Calculated properties

Compound, Space group, Method, Remark, Result, experimental value
In3SnBr5 (indium tin bromide), P2_12_12_1, r²SCAN+rVV10, -, distance to the convex hull 15 meV atom⁻¹; crystal binding energy relative to isolated atoms 2.85 eV per atom; crystal density 5.06 g/cc; SOC-corrected formation energy -0.754 eV per atom, -
Ag2TiTe3 (silver titanium telluride), P2_1/m, r²SCAN+rVV10, -, distance to the convex hull 67 meV atom⁻¹; crystal binding energy relative to isolated atoms 3.52 eV per atom; crystal density 6.63 g/cc; SOC-corrected formation energy -0.384 eV per atom, -
Ba3MoO6 (barium molybdenum oxide), R-3, r²SCAN, -, distance to the convex hull 60 meV atom⁻¹; crystal binding energy relative to isolated atoms 5.63 eV per atom; crystal density 5.45 g/cc, -
LiLaBe2H8 (lithium lanthanum beryllium hydride), P-3, r²SCAN, -, distance to the convex hull 0.0 meV atom⁻¹; crystal binding energy relative to isolated atoms 3.03 eV per atom; crystal density 2.44 g/cc, -
BaGdCuTe3 (barium gadolinium copper telluride), Cmcm, r²SCAN+rVV10, -, distance to the convex hull 0.0 meV atom⁻¹; crystal binding energy relative to isolated atoms 4.49 eV per atom; crystal density 6.57 g/cc; SOC-corrected formation energy -1.460 eV per atom, -
Ce6PuO12 (cerium plutonium oxide), R-3, r²SCAN+U, "One compound that might be among its lowest competing phases, Ce16O27 (from the Materials Project, space group P1, with 86 atoms in its primitive cell), went uncalculated, so the energy above the hull may be too low", distance to the convex hull 0.0 meV atom⁻¹, -
C11H16Cu3N6OS3, P-1, r²SCAN+rVV10, -, distance to the convex hull 258 meV atom⁻¹; crystal binding energy relative to isolated atoms 4.43 eV per atom; crystal density 2.02 g/cc, -
LaTa7O19, P-6c2, r²SCAN, -, distance to the convex hull 0.0 meV atom⁻¹; crystal binding energy relative to isolated atoms 7.42 eV per atom; crystal density 8.40 g/cc; SOC-corrected formation energy -3.208 eV per atom, -
CuMn5Br12 (copper manganese bromide), C2/m, r²SCAN+U+rVV10, -, distance to the convex hull 14 meV atom⁻¹; crystal density 4.54 g/cc, -
YS2, C2/m, r²SCAN, -, distance to the convex hull 3 meV atom⁻¹; crystal binding energy relative to isolated atoms 5.35 eV per atom; crystal density 3.69 g/cc, YS2 (phase not stated): density 4.35 g/cm³ (x-ray)
KMnHP3O10, C2/c, r²SCAN+U, -, distance to the convex hull 0.0 meV atom⁻¹; crystal density 2.66 g/cc, -
C6H8KN5O2, C2/c, r²SCAN+rVV10, -, distance to the convex hull 199 meV atom⁻¹; crystal binding energy relative to isolated atoms 4.66 eV per atom; crystal density 1.58 g/cc, -
Li2Cu3(SeO3)2(SeO4)2, C2/c, r²SCAN, -, distance to the convex hull 0.0 meV atom⁻¹; crystal binding energy relative to isolated atoms 3.82 eV per atom; crystal density 4.20 g/cc, -
Cu7PS6, P2_13, r²SCAN, -, distance to the convex hull 46 meV atom⁻¹; crystal binding energy relative to isolated atoms 3.72 eV per atom; crystal density 4.99 g/cc, -
DyHoGeCl2, P3m1, r²SCAN+rVV10, 4f levels left out, distance to the convex hull 0.0 meV atom⁻¹; crystal density 6.07 g/cc, -
Tl2NbBr6 (thallium niobium bromide), P2_1/c, r²SCAN+rVV10, -, distance to the convex hull 0.0 meV atom⁻¹; crystal binding energy relative to isolated atoms 3.30 eV per atom; crystal density 5.88 g/cc; SOC-corrected formation energy -0.997 eV per atom, -